Computed values

| Crystal | Space group | System | Method | Remark | Result | experimental value |
|---|---|---|---|---|---|---|
| TiZn12 | I4/mmm | - | a learned potential, quasi-harmonic to first order, at constant pressure, on a structure that the potential relaxed and DFT didn't | - | molar heat capacity Cp at room temperature using a machine-learning force field 324 J/(mol K) | - |
| Al3P2N | Cmc2_1, orthorhombic | - | PET-OMAD-S (machine-learned potential) | - | directionally averaged linear coefficient of thermal expansion (CTE) at room temperature 3.384 ppm/°C; Grüneisen parameter at room temperature 0.570; heat capacity Cp at room temperature 115.98 J/(mol K); standard entropy at 298.15 K 109.56 J/(mol K) | - |
| B2 CsBr | - | under 4 GPa | PET-OMAD-S (machine-learned potential) | - | directionally averaged linear coefficient of thermal expansion (CTE) at room temperature 22.06 ppm/°C; Grüneisen parameter at room temperature 1.813; heat capacity Cp at room temperature 50.94 J/(mol K); standard entropy at 298.15 K 98.74 J/(mol K) | CsBr (CsCl type, Pm-3m) at ambient pressure: Grüneisen parameter = 1.984 (single crystal, 298 K, ultrasonic pulse); CsBr (Pm-3m) at ambient pressure: linear thermal expansion coefficient = 46 10⁻⁶/K, heat capacity = 52.93 J/(mol K) (298 K), standard entropy = 112 J/(mol K) (298 K) |
| Al | - | under 2.5 GPa | PET-OMAD-S (machine-learned potential) | - | directionally averaged linear coefficient of thermal expansion (CTE) at room temperature 17.51 ppm/°C; Grüneisen parameter at room temperature 1.934; heat capacity Cp at room temperature 23.17 J/(mol K); standard entropy at 298.15 K 25.11 J/(mol K) | Al (Fm-3m) at ambient pressure: linear thermal expansion coefficient = 23.8 10⁻⁶/K (253 to 373 K), standard entropy = 28.33 J/(mol K) (298.15 K); Al (face-centered cubic, Fm-3m) at ambient pressure: heat capacity = 5.82 cal/(mol K); Al (fcc, Fm-3m) at ambient pressure: Grüneisen parameter = 2.17 |
| CsBi2ClF6 | Imm2, orthorhombic | - | r²SCAN+rVV10, harmonic, at constant volume | - | harmonic heat capacity CV at 298 K (r2SCAN) 227 J/(mol K) | - |
| Ni2MnO4 | Cmmm, orthorhombic | - | PET-OMat, quasi-harmonic to first order, at constant pressure, on a structure that the potential relaxed and DFT didn't | - | molar heat capacity Cp at room temperature using a machine-learning force field 135.8 J/(mol K) | - |
| LiCu2P2 | I4/mmm, tetragonal | element: Li | a learned potential, harmonic, on a structure that the potential relaxed and DFT didn't | - | MLIP ratio of the top to the bottom of the first phonon gap (1 if gapless) 1.27; zero-point energy from a machine-learned potential 39.1 meV atom⁻¹; vibrational entropy at 298 K by a learned potential 147.0 J/(mol K); centroid of the Li partial VDOS from a machine-learned force field (MLFF) 179 1/cm; one-dimensional root-mean-square displacement of lithium at 298 K (MLIP) 0.191 Å | - |
| Pd | - | - | GGA-PBEsol | - | directionally averaged linear coefficient of thermal expansion (CTE) at room temperature 10.29 ppm/°C; Grüneisen parameter at room temperature 2.208; heat capacity Cp at room temperature 25.60 J/(mol K); standard entropy at 298.15 K 35.86 J/(mol K) | linear thermal expansion coefficient = 11.8 10⁻⁶/K (298 K, CRC Handbook value), Grüneisen parameter = 2.26, heat capacity = 6.1 cal/(mol K) (293 K, constant pressure), standard entropy = 8.9 cal/(mol K) (298 K) |
| LaAgSb2 | P4/nmm, tetragonal | - | GGA-PBEsol | - | lowest zone-center optical phonon frequency (negative if imaginary) 54.30 1/cm; directionally averaged linear coefficient of thermal expansion (CTE) at room temperature 13.65 ppm/°C; Grüneisen parameter at room temperature 1.765; heat capacity Cp at room temperature 100.40 J/(mol K); standard entropy at 298.15 K 176.52 J/(mol K) | linear thermal expansion coefficient = 15 10⁻⁶/K (single crystal, 300 K, capacitive dilatometry of Bud'ko et al.) |
| CaAl2Si2-type BaCd2As2 | - | temperature: 600 | self-consistent phonons (a learned potential corrected by r²SCAN+rVV10, on DFT's structure as the potential relaxed it when warm) | - | static ω_min in the supercell (SCPH, r2SCAN-corrected ML potential, T = 600 K) 20 1/cm; static ω of the softest cell-doubling phonon (T = 600 K, SCPH, r²SCAN-corrected ML potential) 33 1/cm; static SCPH frequency of the lowest zone-center optical mode at 600 K using an r2SCAN-corrected MLIP 56 1/cm; σ^A (600 K, SCPH, r²SCAN+rVV10-corrected ML potential) 0.35; vibrational free energy at 600 K from SCPH with an r2SCAN-corrected potential -215.1 meV atom⁻¹; vibrational entropy at 600 K from SCPH with an r2SCAN-corrected machine-learning potential 299.0 J/(mol K) | - |
| Rb | Im-3m, cubic | - | GGA-PBEsol | doubtful | directionally averaged linear coefficient of thermal expansion (CTE) at room temperature 68.97 ppm/°C; Grüneisen parameter at room temperature 1.254; heat capacity Cp at room temperature 27.51 J/(mol K); standard entropy at 298.15 K 74.51 J/(mol K) | linear thermal expansion coefficient = 90 10⁻⁶/K (body-centered cubic), Grüneisen parameter = 1.48 (298 K, from expansion, compressibility and heat capacity), heat capacity = 7.36 cal/(mol K) (bcc), standard entropy = 76.8 J/(mol K) (298.15 K, evaluated compilation) |
| half-Heusler CaAuBi | - | - | PET-OMAD-S (machine-learned potential) | - | lowest zone-center optical phonon frequency (negative if imaginary) 93.56 1/cm; directionally averaged linear coefficient of thermal expansion (CTE) at room temperature 17.10 ppm/°C; Grüneisen parameter at room temperature 1.850; heat capacity Cp at room temperature 74.85 J/(mol K); standard entropy at 298.15 K 134.61 J/(mol K) | - |
| Tm4IrHg3 | Im-3m | - | a learned potential, quasi-harmonic to first order, at constant pressure, on a structure that the potential relaxed and DFT didn't | - | molar heat capacity Cp at room temperature using a machine-learning force field 202.4 J/(mol K) | - |
| PbF2 | Fm-3m, cubic | - | GGA-PBEsol | - | directionally averaged linear coefficient of thermal expansion (CTE) at room temperature 25.41 ppm/°C; Grüneisen parameter at room temperature 2.573; heat capacity Cp at room temperature 75.00 J/(mol K); standard entropy at 298.15 K 110.52 J/(mol K) | linear thermal expansion coefficient = 29 10⁻⁶/K (β, 300 K), Grüneisen parameter = 0.8 (fluorite, low-temperature limit), heat capacity = 17.75 cal/(mol K) (β, 298 K), standard entropy = 114.4 J/(mol K) (β, 298.15 K) |
| CdGeO3 ilmenite | R-3, rhombohedral | - | PET-OMAD-S (machine-learned potential) | - | directionally averaged linear coefficient of thermal expansion (CTE) at room temperature 8.188 ppm/°C; Grüneisen parameter at room temperature 1.394; heat capacity Cp at room temperature 97.40 J/(mol K); standard entropy at 298.15 K 101.00 J/(mol K) | - |
| Mg16ZrAl12 | I-43m, cubic | - | PBEsol, harmonic | - | top-to-bottom frequency ratio of the lowest-lying gap in the PBEsol phonon spectrum (1 when there is no gap) 1.05; ZPE (PBEsol) 36.6 meV atom⁻¹; harmonic lattice entropy at 298 K from PBEsol phonons 844 J/(mol K) | - |
| OsO2 | P4_2/mnm, tetragonal | - | GGA-PBEsol | - | lowest zone-center optical phonon frequency (negative if imaginary) 153.4 1/cm; directionally averaged linear coefficient of thermal expansion (CTE) at room temperature 2.362 ppm/°C; Grüneisen parameter at room temperature 0.763; heat capacity Cp at room temperature 54.60 J/(mol K); standard entropy at 298.15 K 52.14 J/(mol K) | linear thermal expansion coefficient = 2.1 10⁻⁶/K (rutile, in the basal plane, 298 K), heat capacity = 57.09 J/(mol K) (tetragonal, 298 K), standard entropy = 12.4 cal/(mol K) (298 K) |
| La2Yb2Sb3 | I2_13, cubic | - | a learned potential, quasi-harmonic to first order, at constant pressure, on a structure that the potential relaxed and DFT didn't | - | molar heat capacity Cp at room temperature using a machine-learning force field 175.0 J/(mol K) | - |
| B20 PtAl | - | - | GGA-PBEsol | - | lowest zone-center optical phonon frequency (negative if imaginary) 98.63 1/cm; directionally averaged linear coefficient of thermal expansion (CTE) at room temperature 9.254 ppm/°C; Grüneisen parameter at room temperature 2.154; heat capacity Cp at room temperature 46.44 J/(mol K); standard entropy at 298.15 K 61.92 J/(mol K) | - |
| Sr4PtO6 | R-3c, rhombohedral | element: Sr | r²SCAN, harmonic | - | upper-to-lower edge frequency ratio of the lowest phonon band gap (r2SCAN, 1 if no gap) 1.05; zero-point energy EZP from r2SCAN phonons 51.9 meV atom⁻¹; vibrational entropy S_vib at 298 K (r2SCAN) 266 J/(mol K); Sr phonon band center from r2SCAN 147 1/cm; mean force constant of Sr (r2SCAN) 129 N/m; RMS displacement of Sr along one axis at 0 K (r2SCAN) 0.039 Å | - |
| NaZnNi2O4 | C2/m, monoclinic | - | r²SCAN, harmonic, at constant volume | - | harmonic heat capacity CV at 298 K (r2SCAN) 160.0 J/(mol K) | - |
| orthorhombic Ca2Si | - | - | GGA-PBEsol | - | lowest zone-center optical phonon frequency (negative if imaginary) 94.74 1/cm; directionally averaged linear coefficient of thermal expansion (CTE) at room temperature 15.28 ppm/°C; Grüneisen parameter at room temperature 1.144; heat capacity Cp at room temperature 71.46 J/(mol K); standard entropy at 298.15 K 97.17 J/(mol K) | - |
| LiMg2Ag | Fm-3m, cubic | element: Ag | PBEsol, harmonic | - | top-to-bottom frequency ratio of the lowest-lying gap in the PBEsol phonon spectrum (1 when there is no gap) 1.39; ZPE (PBEsol) 36.0 meV atom⁻¹; harmonic lattice entropy at 298 K from PBEsol phonons 125.2 J/(mol K); PBEsol silver phonon band center 86 1/cm; average force constant of the Ag atoms from DFT-PBEsol 55 N/m; Ag RMS thermal displacement per Cartesian direction at 0 K from PBEsol 0.0452 Å | - |
| vacancy-ordered double perovskite Cs2SnBr6 | - | - | PBEsol, harmonic | - | top-to-bottom frequency ratio of the lowest-lying gap in the PBEsol phonon spectrum (1 when there is no gap) 1.29; ZPE (PBEsol) 16.1 meV atom⁻¹; harmonic lattice entropy at 298 K from PBEsol phonons 470.7 J/(mol K); PBEsol harmonic phonon heat capacity CV at 298 K 219.6 J/(mol K) | - |
| NbB2 | R-3m, rhombohedral | - | PBEsol, quasi-harmonic to first order, at constant pressure | - | isobaric heat capacity Cp at room temperature (PBEsol) 48.3 J/(mol K) | NbB2 (hexagonal, P6/mmm): heat capacity = 48 J/(mol K) |
| ScWO4 | Cmmm, orthorhombic | - | harmonic phonons (r²SCAN+U, with PBEsol+U's Born charges) | - | phonon entropy at 298 K calculated with r²SCAN+U 108.0 J/(mol K); r2SCAN+U frequency of the lowest cell-doubling zone-boundary phonon (imaginary modes listed as negative) 55 1/cm; upper limit over lower limit of the lowest-frequency gap in the r2SCAN+U phonon spectrum (set to 1 without a gap) 1; highest Γ-point phonon frequency without LO-TO splitting (r2SCAN+U) 836 1/cm; frequency of the most unstable phonon mode from r²SCAN+U (negative, or 0 if all modes are stable) 0 1/cm; r2SCAN+U frequency of the lowest zone-center optical mode (imaginary reported as negative) 115 1/cm | - |
| TbFeC2 | Amm2 | - | r²SCAN, quasi-harmonic to first order, at constant pressure, with the electrons' part, if any | - | r2SCAN isobaric heat capacity at room temperature 75.6 J/(mol K) | - |
| rock-salt TiC | - | - | GGA-PBEsol | - | directionally averaged linear coefficient of thermal expansion (CTE) at room temperature 5.493 ppm/°C; Grüneisen parameter at room temperature 1.542; heat capacity Cp at room temperature 34.24 J/(mol K); standard entropy at 298.15 K 24.18 J/(mol K) | linear thermal expansion coefficient = 7.2 10⁻⁶/K (nominal average value), heat capacity = 33.79 J/(mol K) (298 K), standard entropy = 24.74 J/(mol K) (298 K) |
| TiNb8Ga | R3m, rhombohedral | - | a learned potential, harmonic, on a structure that the potential relaxed and DFT didn't | - | MLIP ratio of the top to the bottom of the first phonon gap (1 if gapless) 1; zero-point energy from a machine-learned potential 29.4 meV atom⁻¹; vibrational entropy at 298 K by a learned potential 339 J/(mol K) | - |
| L12 LaSn3 | - | - | GGA-PBEsol | - | lowest zone-center optical phonon frequency (negative if imaginary) 59.99 1/cm; directionally averaged linear coefficient of thermal expansion (CTE) at room temperature 16.91 ppm/°C; Grüneisen parameter at room temperature 2.067; heat capacity Cp at room temperature 102.84 J/(mol K); standard entropy at 298.15 K 190.92 J/(mol K) | linear thermal expansion coefficient = 18.8 10⁻⁶/K (293 K) |
| hcp Ag | - | relaxed from hcp | GGA-PBEsol | - | lowest zone-center optical phonon frequency (negative if imaginary) 72.69 1/cm; directionally averaged linear coefficient of thermal expansion (CTE) at room temperature 17.14 ppm/°C; basal-plane linear expansion coefficient α⊥ at room temperature 17.79 ppm/°C; linear expansion coefficient α∥c at room temperature 15.84 ppm/°C; Grüneisen parameter at room temperature 2.466; heat capacity Cp at room temperature 25.39 J/(mol K) | Ag (Fm-3m): linear thermal expansion coefficient = 19 10⁻⁶/K (at STP), linear thermal expansion coefficient = 19.6 10⁻⁶/K (298 to 373 K), Grüneisen parameter = 2.47 (thermodynamic identity); Ag (fcc (A1), Fm-3m): linear thermal expansion coefficient = 19.7 10⁻⁶/K (273 to 373 K); Ag (fcc, Fm-3m): heat capacity = 25.3 J/(mol K) (293 K) |
| C15 TaV2 | Fd-3m | - | GGA-PBEsol | - | lowest zone-center optical phonon frequency (negative if imaginary) 155.7 1/cm; directionally averaged linear coefficient of thermal expansion (CTE) at room temperature 6.442 ppm/°C; Grüneisen parameter at room temperature 1.516; heat capacity Cp at room temperature 72.00 J/(mol K); standard entropy at 298.15 K 90.78 J/(mol K) | - |